Simulation summary

According to r2SCAN, Al₃Cu₂NiHfY₂ (space group #38) has a reflectance (450 nm) of 51 %, a reflectance (550 nm) of 52 %, a reflectance (633 nm) of 52 % and a reflectance (650 nm) of 53 %.
According to r2SCAN+rVV10, melt-quenched amorphous (SiO₂)₀.₆₆₇(PbO)₀.₃₃₃ (remark: a learned potential made the glass) has a Cahill-Pohl minimum thermal conductivity at 300 K of 0.63 W/(m K), a Cahill-Pohl minimum thermal conductivity at high temperature of 0.66 W/(m K), a longitudinal speed of sound of 3.49 km/s and a transverse speed of sound of 1.98 km/s.
At the r2SCAN level, Ti₄Pb₂O₉F₂ (space group #12) (temp. 300 K) shows a lattice thermal conductivity (a) of 1.6 W/(m K), a lattice thermal conductivity (b) of 2.9 W/(m K) and a lattice thermal conductivity (c) of 1.6 W/(m K).
At the PET-MAD-S 1.6 (machine-learned potential) level, Al₃GaAs₃Sb (space group #156) (ε_biax = -2.4% in the (0001) plane) (remark: without LO-TO splitting) shows a top optical phonon of 384 cm⁻¹.
According to r2SCAN+rVV10, Rb₃TeS₂ (space group #189) has an electrons per atom (filled shells, S 3p) of 4.8 and a band centre from the valence band top (filled shells, S 3p) of -2.14 eV.
According to r2SCAN+SOC, Ca2Sb2S5 (space group P21/c) has a undoped conductivity over relaxation time (900 K) of 0.00035 ×10¹⁸ per Ω m s.
According to r2SCAN+U, NiIr3O6 (space group P2/m) has a magnetisation of 0.17 T and a spin polarisation at Fermi level of 54 %.
According to r2SCAN, the (101̄0) surface plane of BiKTe₂ (space group #166) (film thickness 6.5 Å) has a calculated band gap of 0.00 eV.
At the r2SCAN level, PtIr₉Rh₂ (space group #123) shows a nearest neighbours (Ir–Ir) of 2.70 Å, a nearest neighbours (Rh–Ir) of 2.70 Å and a nearest neighbours (Ir–Pt) of 2.72 Å.
At the r2SCAN+rVV10 level, HgAsP (space group #160) shows a highest mode slope of 2.6 cm-1/GPa, a highest mode Gruneisen parameter of 0.15, a least Gruneisen parameter of modes from 50 cm-1 of 0.15 and a bulk modulus of 24 GPa.
At the r2SCAN level, LiBa4LaIr2O12 (space group R-3m) shows an energy to give off O2 of 3.65 eV per molecule and a mass that the first step gives off as O2 of 2.8 %.
At the PBEsol level, BaMg2Si2O7 (space group C2/c) (-2% uniaxial strain along [100]) shows a volume of 12.9 Å³ per atom. Experiment gives unstrained BaMg2Si2O7 (C2/c) a volume of 13.19 Å³/atom (diffraction).